Calculated properties

* orthorhombic Cs2LiNaTe2 [Ibam]: r²SCAN+rVV10 atomic volume 37.0 A^3/atom
* monoclinic ordered PbSe0.8Te0.2 [C2/m], uniaxial strain ε = +0.75% along [001]: DFT (PBEsol) atomic volume 29.4 A^3/atom
* cubic BaKSb [F-43m]: DFT (PBEsol) atomic volume 44.9 A^3/atom
* orthorhombic CrKO4Tl [Cmcm]: r2SCAN meta-GGA atomic volume 18.4 A^3/atom
* Sc4ZrN2 [R3m]: r2SCAN meta-GGA atomic volume 16.8 A^3/atom
* tetragonal Mn5RuV4 [P4/mmm]: r2SCAN meta-GGA atomic volume 13.4 A^3/atom
* trigonal Ga2MnRh3 [P-3m1]: r2SCAN meta-GGA atomic volume 13.6 A^3/atom
* monoclinic BrCl4HfITl2 [Cm]: PET-OMat-S (machine-learned potential) (remark: doubtful: it relaxed to a cell whose proportions differ from the given one's by over 8%) atomic volume 35.2 A^3/atom
* trigonal N3TiVZr [P3m1], ε_biax = -1.5% in the (11-20) plane: DFT-LDA atomic volume 9.5 A^3/atom
* rhombohedral GaIn3Mg2O8 [R-3m]: r²SCAN+D4 atomic volume 12.1 A^3/atom
* hexagonal ScSn2YZn2 [P63/mmc]: r2SCAN meta-GGA atomic volume 21.8 A^3/atom
* Nb4NiB [P4/mcc]: r2SCAN meta-GGA atomic volume 14.6 A^3/atom
* orthorhombic Si6TiV2 [C222]: BEEF-vdW atomic volume 13.1 A^3/atom
* tetragonal Cs2H4Mg [I4/mmm], ε_biax = -1.2% in the (100) plane: r2SCAN meta-GGA atomic volume 19.2 A^3/atom [observed: unstrained Cs2H4Mg (Pnma): volume = 23.59 Å³/atom (diffraction)]
* hexagonal AuBPd3Y [P6/mmm]: r2SCAN meta-GGA atomic volume 16.3 A^3/atom
* orthorhombic tridymite (SiO2) [C2221]: MACE-MPA-0 (machine-learned potential) atomic volume 15.8 A^3/atom [observed: volume = 15.08 Å³/atom (diffraction)]